First-principles data

Within r²SCAN+rVV10, Na3CeNp2Te6 (C2/m) is found to have a computed lowest direct bandgap of 0.84 eV.

Within r²SCAN, NaPbClF2 (Cmcm) is found to have a minimum Na–F interatomic distance of 2.26 angstrom, a minimum Pb–F interatomic distance of 2.38 angstrom and a minimum Pb–Cl interatomic distance of 3.23 angstrom.

YFe2B6 (Immm) was studied in r²SCAN, where its main component V_zz of the EFG tensor at Y equals 0.38 ×10²¹ V/m², its EFG asymmetry parameter η at the Y site equals 0.41, its main component V_zz of the EFG tensor at Fe equals -4.69 ×10²¹ V/m² and its EFG asymmetry parameter η at the Fe site equals 0.82.

LaPuZn2As2O2 (P4mm) was studied in r²SCAN, where its hull distance equals 5 meV/atom, its cohesive energy per atom equals 4.65 eV per atom, its ρ equals 7.80 g cm⁻³ and its formation energy per atom including spin-orbit coupling equals -1.954 eV per atom.

Within r²SCAN+U, Cr3(P2O7)2 (P-1) is found to have an effective electron mass at 17° to the a direction of 3.3 mₑ, an effective electron mass at 16° to the ab-plane normal of 5.1 mₑ and a m_e* at 13° from the (010) plane normal of 14 mₑ.

Within r²SCAN shifted to the HSE06 gap, Dy2(SO3)2(SO4)·2H2O (C2/c) is found to have a real part of the refractive index at 589 nm with the electric field 24° off the a axis of 1.64, a real part of the refractive index for E ∥ b at 589 nm of 1.71 and a RI at 589 nm (12° from the c axis) of 1.73.

NaMg3(HPO4)2(PO4) (C2/c) was studied in r²SCAN shifted to the HSE06 gap, where its n (λ = 589 nm, E nearly ⊥ ab) equals 1.59, its real part of the refractive index at 589 nm with the electric field 7° off the a axis equals 1.59 and its real part of the refractive index for E ∥ b at 589 nm equals 1.63.

Within r²SCAN, HfIr2Pd (P4/mmm) is found to have a formation enthalpy of -0.77 eV per atom.

A neutral lattice vacancy (VAu) in body-centered cubic gold (Au-rich) was studied in r²SCAN, where its formation enthalpy equals 0.48 eV. As measured, Au (fcc, Fm-3m) has a vacancy formation energy of 0.95 eV.

Ba4Pd3Si (Pmm2) was studied in r²SCAN, where its ω_p equals 2.09 eV, its rms electron group velocity at E_F equals 3.28 ×10⁵ m/s, its resistivity–mean free path product (ρλ) equals 43.0 ×10⁻¹⁶ Ω m², its minimum plasma energy ħω_p equals 1.14 eV, its maximum Drude plasma frequency equals 2.81 eV and its resistivity–mean free path product along the best axis equals 24.4 ×10⁻¹⁶ Ω m².

HfCd (P4/nmm) was studied in SevenNet-0 (machine-learned potential), where its volume per atom equals 21.9 Å³/atom.

Within Meep, on r²SCAN, Ta6MoFe (I4/mmm) is found to have a wire-grid PER at 193 nm of 21.1 dB and a transmission of the wire grid at 193 nm of 39 %.

La4Ga2N (I4/mmm) was studied in r²SCAN, where its R(450 nm) equals 49 %, its R(550 nm) equals 48 %, its R(633 nm) equals 51 % and its R(650 nm) equals 52 %.

Hg3Cd4Te6I2 (Cm) was studied in r²SCAN, where its ρ equals 6.24 g cm⁻³, its E_hull (compound itself excluded from the hull) equals 26 meV/atom and its cohesive energy per atom equals 1.88 eV per atom.

Within PET-MAD-S 1.6 (machine-learned potential), TaWMo2As4 (Pmm2) (remark: without LO-TO splitting) is found to have a highest Γ-point phonon frequency of 282 1/cm.

A substitutional Cl impurity at the O site (ClO) in TiSn9O20 (C2/m) (site 4i at 0.06 0 0.25) was studied in r²SCAN with HSE06 band edges (remark: further charges may be stable), where its zero-phonon line (ZPL) for hole capture at q = 0 equals 2.87 eV, its Franck–Condon shift for hole capture at charge 0 equals 0.78 eV, its avg. phonon energy (h⁺ capture at q = 0) equals 73 meV, its lower bound on the electron–phonon coupling strength (Huang–Rhys S) for hole capture at defect charge 0 equals 10.7, its classical barrier for nonradiative hole capture in charge state 0 equals 1.39 eV and its free-to-bound emission peak (radiative hole capture, initial q = 0) equals 2.09 eV.

BaEu2NiO5 (Immm) was studied in HSE06, where its magnitude of the largest Eu magnetic moment within atomic spheres equals 5.91 μB and its magnitude of the largest Ni magnetic moment within atomic spheres equals 1.65 μB.

Within r²SCAN, Ga2BAs3O12 (P63/m) is found to have a computed electronic band gap of 3.99 eV.

Within r²SCAN+rVV10 with HSE06 band edges, I4mm Pb2ZrTiO6(110) [perovskite (100)] on P63/mmc CuScO2(11-20) is found to have a valence-band offset (Pb2ZrTiO6 minus CuScO2) of -1.05 eV.

Within r²SCAN with HSE06 band edges, Hg on S's site in Mg2HgS3 (Fdd2) (site 16b at 0.01 0.42 0.88) is found to have a N_unpaired (q = +2) of 0.00, a N_unpaired (q = +1) of 1, a N_unpaired (q = 0) of 0.00 and a N_unpaired (q = -2) of 0.00.

Within r²SCAN, SrPd3Zn2 (P6/mmm) is found to have an optical absorption per unit volume of a small spherical particle in water between 400 and 700 nm of 21 μm²/μm³ and an optical absorption per unit volume of a small spherical particle in water between 700 and 1350 nm of 4.0 μm²/μm³.

Within HSE06 + spin-orbit coupling, In0.3125Ga0.6875P/In0.5Al0.5As0.125P0.875 on GaAs(001) is found to have a conduction-band offset (In0.5Al0.5As0.125P0.875 minus In0.3125Ga0.6875P) of -0.030 eV, a valence-band offset (In0.3125Ga0.6875P minus In0.5Al0.5As0.125P0.875) of 0.226 eV, a computed band gap E_g of In0.3125Ga0.6875P of 1.960 eV and a computed band gap E_g of In0.5Al0.5As0.125P0.875 of 2.156 eV.

a film of trigonal Rb2PtC2 (10-10) on trigonal CaSb2O6 (10-12) was studied in r²SCAN+rVV10, where its ideal work of separation equals 0.85 J m⁻², its d_min (film–substrate) equals 2.60 angstrom and its dipole-induced potential shift at the interface equals -3.60 eV.

Within r²SCAN, SrInAgSe3 (Cmcm) (on the lattice of SrYAgSe3) (remark: without LO-TO splitting) is found to have a highest Γ-point phonon frequency of 180 1/cm.

ZnP (Pbca) was studied in HSE06, where its ε_inf equals 12.1, its optical index n equals 3.48, its birefringence Δn equals 0.332, its sub-bandgap reflectance equals 0.306 and its electronic contribution to the polarizability equals 6.45 Å³ per formula unit.

Within r²SCAN, Ho2Au2Sn (P42/mnm) is found to have an interband part of Im ε(ω) at a photon energy of 0.5 eV of 59, an interband part of Im ε(ω) at a photon energy of 0.75 eV of 52, an interband part of Im ε(ω) at a photon energy of 1 eV of 44, an interband part of Im ε(ω) at a photon energy of 1.25 eV of 34, an interband part of Im ε(ω) at a photon energy of 1.5 eV of 27 and an interband part of Im ε(ω) at a photon energy of 2 eV of 24.

Within r²SCAN+D4, AgRhP2O7 (P21/c) is found to have a formation enthalpy of -1.77 eV per atom.

Within r²SCAN, Y8Se (P-62m) is found to have a main component V_zz of the EFG tensor at Se of -6.92 ×10²¹ V/m² and an EFG asymmetry parameter η at the Se site of 0.00.

A15 Nb3Pb was studied in revPBE+D3, where its formation enthalpy equals 0.08 eV per atom. As measured, it has a formation enthalpy of -41.6 kJ/mol (high-temperature direct synthesis calorimetry).

NaTaF6 (sodium hexafluorotantalate) (Fm-3m) was studied in GGA-PBEsol, where its shear modulus (VRH average) equals 10.00 GPa, its Hill-averaged Young's modulus equals 26.36 GPa, its c11 equals 60.55 GPa, its c12 equals 5.96 GPa and its c44 equals 4.31 GPa.

BaMn2(PO4)2 (C2) was studied in r²SCAN+U, where its electron effective mass equals 0.61 mₑ.

Within r²SCAN, HfTi3Bi3 (R-3) is found to have a main component V_zz of the EFG tensor at Hf of 14.4 ×10²¹ V/m², an EFG asymmetry parameter η at the Hf site of 0.00, a magnitude of e²qQ/h at the Hf site of 1175 MHz, a highest zero-field quadrupole resonance frequency of the Hf nuclei of 252 MHz, a main component V_zz of the EFG tensor at Ti of 3.79 ×10²¹ V/m² and an EFG asymmetry parameter η at the Ti site of 0.78.